Calculated properties

formula; space group; case; functional; V/N [Å³/atom]; observed
CaNi3Si2; P6/mmm; biaxial ε_∥ = -2%, (10-10) plane; PBEsol; 13.4; -
CsMgSc7Cr8F48; R3m; -; r²SCAN+U; 14.9; -
C6H3FeN2O5; C2/c; -; r²SCAN+rVV10; 10.0; -
SnSi5Ge6; C222; -; GFN1-xTB (tight binding); 23.7; -
RbKBr2F2; Cmcm; biaxial ε_∥ = +1.5%, (100) plane; r2SCAN; 25.9; -
TiW2CrN4; P3m1; -1.2% biaxial strain in the (0001) plane; CHGNet 0.3.0 (machine-learned potential); 9.6; -
BaSr3Ti4O12; Im-3m; -; r²SCAN+rVV10; 12.1; -
SnSi2; I4_1/amd; biaxial ε_∥ = +0.8%, (110) plane; GFN1-xTB (tight binding); 25.2; -
AgCuHgGeS4; I-4; -; B3PW91; 21.8; -
RbNaSe; P4/nmm; -; r²SCAN+rVV10; 30.4; -
In5SnSb3Te; P1; -2.4% uniaxial strain along [010]; r2SCAN; 35.4; -
NaS; Cmce; -; HSE06; 23.3; NaS (R-3m): volume = 26.23 Å³/atom (diffraction)
Fe4Co4PtNi; Amm2; at 10 GPa; PET-OMat-S (machine-learned potential); 10.4; -
eta-AuSn4; Ccce; biaxial ε_∥ = +1.6%, (001) plane; r²SCAN+D3(BJ); 25.4; unstrained AuSn4 (Aea2): volume = 24.84 Å³/atom (diffraction)
BaMgAg2V2O8; P-3; -; HSE06; 13.7; -
ZrAgPdAu; Pmmm; -; vdW-DF-cx; 17.6; -